At the r2SCAN+rVV10 level, Tl$_{4}$RbCl$_{5}$ (No. 12) shows a volume of 33.9 Å³ per atom. At the r2SCAN level, Rh3SnH (Pm-3m) shows a volume of 12.5 Å³ per atom. According to HSE06, TaInSr$_{2}$O$_{6}$ (No. 14) has a volume of 13.4 Å³ per atom. Measurements on it find a volume of 13.35 Å³/atom (diffraction). According to r2SCAN, Mo$_{2}$BaAs$_{2}$ (No. 63) has a volume of 21.5 Å³ per atom. According to LDA, defect chalcopyrite mercury thiogallate has a volume of 21.6 Å³ per atom. Experimentally, it has a volume of 22.21 Å³/atom (diffraction). At the PBEsol level, AuLi$_{2}$Ge (No. 216) shows a volume of 14.5 Å³ per atom. Experiment gives AuLi2Ge (F-43m) a volume of 14.68 Å³/atom (diffraction). According to SevenNet-0 (machine-learned potential), AlSb (F-43m) (+3% uniaxial strain along [110]) has a volume of 30.5 Å³ per atom. When unstrained AlSb (F-43m) is measured, the volume is 28.86 Å³/atom (diffraction). According to r2SCAN, BeMn$_{2}$Li$_{3}$P$_{3}$ (No. 8) has a volume of 15.8 Å³ per atom. According to PET-OMat-S (machine-learned potential), GaInN2 (P3m1) has a volume of 13.9 Å³ per atom. At the r2SCAN+U level, CoNaF$_{3}$ (No. 167) shows a volume of 12.0 Å³ per atom. Experiment gives CoNaF3 (Pnma) a volume of 11.83 Å³/atom (293 K, diffraction). According to r2SCAN, WSi (No. 221) has a volume of 14.1 Å³ per atom. At the WC level, Ni$_{8}$PtFe$_{2}$Mn (No. 47) shows a volume of 11.2 Å³ per atom. At the r2SCAN level, dicalcium nitride (No. 166) shows a volume of 24.0 Å³ per atom. Experiment gives it a volume of 24.02 Å³/atom (298 K, diffraction). According to PBE, AlNi$_{2}$Ge (No. 225) has a volume of 12.4 Å³ per atom. At the r2SCAN+rVV10 level, Cu$_{2}$CsS$_{2}$ (No. 140) shows a volume of 26.4 Å³ per atom. According to r2SCAN, GaInTe$_{2}$ (No. 140) (under biaxial strain of +2.4% in the (001) plane) has a volume of 32.1 Å³ per atom. According to PBEsol, rock salt strontium selenide has a volume of 29.7 Å³ per atom. In the lab, SrSe (Fm-3m) shows a volume of 30.23 Å³/atom (diffraction). According to r2SCAN, AgK$_{3}$O$_{2}$ (No. 132) has a volume of 20.1 Å³ per atom. When AgK3O2 (P212121) is measured, the volume is 21.24 Å³/atom (diffraction). At the r2SCAN level, zircon-type YAsO4 (I41/amd) shows a volume of 13.1 Å³ per atom. Experimentally, it has a volume of 12.40 Å³/atom (diffraction). At the r2SCAN+rVV10 level, VTh$_{2}$N$_{3}$ (No. 71) shows a volume of 14.7 Å³ per atom. According to r2SCAN+rVV10, Sc2AlC2Cl (R3m) has a volume of 14.3 Å³ per atom. According to HSE06, rubidium hydride (No. 194) has a volume of 26.9 Å³ per atom. Experiment gives RbH (Fm-3m) a volume of 27.35 Å³/atom (298 K, diffraction). At the HSE06+D3 level, AuAlCl4 (P-42c) shows a volume of 26.5 Å³ per atom. At the RPBE level, ScInN2 (P3m1) shows a volume of 15.6 Å³ per atom.